Simulation summary

orthorhombic Cu2TlO2 (Imma, No. 74)
functional: DFT (r2SCAN)
rms displacement at 298 K (Tl, a): 0.180 Å
rms displacement at 298 K (Tl, b): 0.120 Å
rms displacement at 298 K (Tl, c): 0.122 Å
rms displacement at 298 K (Cu, a): 0.131 Å
rms displacement at 298 K (Cu, b): 0.120 Å
rms displacement at 298 K (Cu, c): 0.114 Å

orthorhombic Ge2S3 (Pnma, No. 62), P_S, Wyckoff position 4c at (0.03, 0.25, 0.4), growth conditions giving the defect its lowest formation energy
functional: r²SCAN+rVV10 with HSE06 band edges
remark: further charges may be stable
formation energy with Fermi level at valence band top (charge +1): 1.16 eV
formation energy with Fermi level at valence band top (charge -1): 1.33 eV

Ti3ZnAl2 (P4/mmm)
functional: PBEsol+DMFT
largest lasting moment of a d shell in the paramagnet: 0.362 μB
largest instantaneous moment of a d shell: 1.712 μB
mass enhancement of the quasiparticles: 1.369

tetragonal GaCr3N (P-4m2, No. 115)
functional: DFT (r2SCAN)
mean Bader charge (Cr): 0.80 e
mean Bader charge (Ga): -0.69 e
mean Bader charge (N): -1.73 e

RbTmS2(0001)/AgInS2(101) heterojunction
functional: r²SCAN+rVV10 with HSE06 band edges
remark: 4f levels left out
valence offset (film less substrate): 1.34 eV
conduction offset (film less substrate): 3.07 eV

melt-quenched amorphous InGaZnO₄, Pt substituting for In
functional: hybrid DFT (HSE06)
remark: this method missed its lab check; a learned potential made the glass; only 2 of 6 sites gave a value
standard deviation over sites of the vertical level above valence band (charge -2 to -3): 0.31 eV

orthorhombic Cu4Zr3Ge4 (Immm, No. 71)
functional: DFT (r2SCAN)
interband ε2 (3 eV): 18
interband ε2 (5 eV): 12

AgCuS (Cmcm), -3% biaxial strain in the (001) plane
functional: DFT (r2SCAN)
volume: 17.7 Å³ per atom
expt.: unstrained AgCuS (Cmcm): volume = 18.00 Å³/atom (diffraction)

HgZnS2 (Pna21), -1% biaxial strain in the (001) plane
functional: Stillinger-Weber (force field)
lowest optical phonon at the zone centre (negative if imaginary): 58.33 cm⁻¹

Mg4Zn3 (P6/mmm)
functional: DFT (r2SCAN)
reflectance (450 nm): 83 %
reflectance (550 nm): 86 %
reflectance (633 nm): 84 %
reflectance (650 nm): 83 %

MgAgAs-type PdErSb
functional: DFT (PBE)
elastic constant C33: 143 GPa
elastic constant C44: 48.8 GPa
elastic constant C66: 48.8 GPa

IrSeI (C2/m)
functional: r²SCAN+rVV10
electron mass (at 5° from c): 0.26 m_e
electron mass (along b): 0.64 m_e
electron mass (at 5° from the normal to the bc plane): 1.0 m_e

Pb5SnTe6 (C2/m)
functional: DFT (r2SCAN)
formation energy: -0.47 eV per atom

epsilon-zinc hydroxide
functional: hybrid DFT (HSE06)
electronic permittivity: 2.44
refractive index: 1.56
birefringence: 0.003
reflectance below the gap: 0.048
electronic polarisability: 4.04 Å³ per formula unit
expt.: refractive index = 1.5705 (at 589 nm, least principal value)

rhombohedral InScO3 (R-3, No. 148), hole carriers
functional: HSE06 with spin–orbit coupling
highest power factor over relaxation time (300 K): 43 ×10¹⁰ W/(m K² s)
highest power factor over relaxation time (600 K): 55 ×10¹⁰ W/(m K² s)
highest power factor over relaxation time (900 K): 56 ×10¹⁰ W/(m K² s)

tetragonal SnAlCo2Fe8 (I4/mmm, No. 139)
functional: PET-OMat-S (machine-learned potential)
lowest optical phonon at the zone centre (negative if imaginary): 116.7 cm⁻¹

tetragonal Au4VHf(101) surface (P4/mmm, No. 123), d_slab = 12.8 Å
functional: DFT (PBEsol)
calculated band gap: 0.00 eV

monoclinic Sm2PrTl3Se6 (C2/m, No. 12)
functional: r²SCAN+rVV10
remark: 4f levels left out
energy above hull: 1 meV/atom
density: 7.05 g/cm³
formation energy with spin-orbit coupling: -1.556 eV/atom

C2/c Nb2O5(001) on C2/c BiVO4(110)
functional: r²SCAN+rVV10 with HSE06 band edges
valence offset (film less substrate): -1.31 eV
conduction offset (film less substrate): -0.341 eV

trigonal Ga2Au2CaSr (P-3m1, No. 164)
functional: rev-vdW-DF2
lowest optical phonon at the zone centre (negative if imaginary): 47.69 cm⁻¹

Pr3Cu2CmO8 (P4mm)
functional: DFT (r2SCAN)
net moment without 4f moments: 0.00 μB per formula unit

orthorhombic AlGaZnTi (Pmmm, No. 47)
functional: DFT (r2SCAN)
absorption of a small sphere in water (400 to 700 nm): 12 μm²/μm³
absorption of a small sphere in water (700 to 1350 nm): 6.3 μm²/μm³

tetragonal CuPd14Sc (P4/mmm, No. 123)
functional: DFT (r2SCAN)
field gradient Vzz (Sc): -0.47 ×10²¹ V/m²
field gradient's asymmetry (Sc): 0.00
quadrupole coupling size (Sc): 2.51 MHz
highest NQR line (Sc): 0.537 MHz
field gradient Vzz (Cu): 0.64 ×10²¹ V/m²
field gradient's asymmetry (Cu): 0.00

cubic ordered Mg0.125Cd0.875Te(210) surface (F-43m, No. 216), top layer a half layer of Te, then MgCd3, from the bulk band edges
functional: r²SCAN+rVV10
surface ionization energy: 6.07 eV